At the r²SCAN level, DyRh₃B₂ (space group P6/mmm) shows a volume of 13.0 Å³/atom.

At the PBEsol, harmonic level, K2NaSb (space group Cmcm) (element: Na) shows a root-mean-square displacement of Na along one axis at 298 K by PBEsol of 0.227 Å.

At the DFT-LDA level, AlB2-type MgB2 (space group P6/mmm) (at 10 GPa) shows a density of states within about 0.2 eV of the Fermi level of 0.223 states/eV per atom, a mean Fermi velocity of 8.593 10⁵ m/s, a Drude plasma energy (mean over directions) of 7.433 eV, a Drude plasma energy (in the basal plane) of 7.500 eV, a Drude plasma energy (along c) of 7.297 eV and a resistivity times mean free path, ρλ (mean over directions) of 8.388 10⁻¹⁶ Ω m². In the lab, MgB2 (P6/mmm) shows a plasma energy of 6.3 eV (roughly, along c, from the spectral weight below 1.7 eV, at room temperature, by ellipsometry and reflectivity, on a single crystal). In the lab, MgB2 (P6/mmm) at ambient pressure shows a plasma energy of 6.3 eV (in the basal plane, 295 K, ellipsometry and reflectivity).

According to r²SCAN, Hf₄CN₃ (space group C2/m) has a volume of 11.7 Å³/atom.

According to r2SCAN+rVV10, MnClF (space group Pmmn) has a net magnetic moment of 0.00 μB/atom.

According to GGA-PBEsol, rock-salt CdS (space group Fm-3m) has a density of 6.125 g/cm³, a mean distance to the nearest neighbour of 2.696 Å, a lattice constant a of 5.391 Å and a shortest distance from Cd to another atom of 2.696 Å. As measured, it has a = 5.464 Å (powder). As measured, CdS (phase not stated) has a density of 4.82 g/cm³ (single crystal, hexagonal, class 6mm).

At the r2SCAN+rVV10 level, Ba₂CuUO₆ (space group I4/m) shows a volume of 14.6 Å³/atom.

At the GGA-PBEsol level, Hf₃SnO₈ (space group Immm) shows a longitudinal speed of sound in a polycrystal of 6.341 km/s, a transverse speed of sound in a polycrystal of 3.390 km/s and an elastic Debye temperature of 488.0 K.

At the GGA-PBEsol level, TiMoB4 (space group P6/mmm) shows a phonon-limited resistivity at 300 K of 14.9 μΩ cm.

At the r²SCAN level, C49 TiSi₂ (100) (space group Cmcm) (t_film = 5.3 Å) shows a surface energy of 2.22 J/m2.

According to PET-OMAD-S (machine-learned potential), RuAl (space group P6₃/mmc) has a volume of 13.8 Å³/atom. Experiment gives RuAl (Pm-3m) a volume of 13.39 Å³/atom (diffraction).

According to r²SCAN, Yb₂OsRh₃B₄ (space group C2) (spin polarisation off) has a formation energy of -0.68 eV/atom.

According to PBE+D3(BJ), a 2D sheet of In₂SSe₂ (space group Cm) (2-layer stack) has a cleavage energy of 0.33 J/m2.

According to r²SCAN, CsBr₂F (space group P4/mmm) (+1% equibiaxial strain in (001)) has a lattice constant a of 4.314 Å, a lattice constant c of 7.314 Å, a density of 3.804 g/cm³, a mean distance to the nearest neighbour of 2.566 Å, a shortest distance from F to its first shell of neighbours of 2.471 Å and a longest distance from F to its first shell of neighbours of 2.471 Å.

According to PET-OMat-S (machine-learned potential), purple plague (AuAl₂) (+1.6% equibiaxial strain in (110)) has an energy relative to the unstrained cell of 0.271 meV/atom and a mean in-plane stress, positive in tension of 0.448 GPa.

At the r2SCAN+U level, AlV₂O₄ (space group I4₁/amd) shows a largest atomic moment of 1.82 μB and a magnetisation of 0.00 T.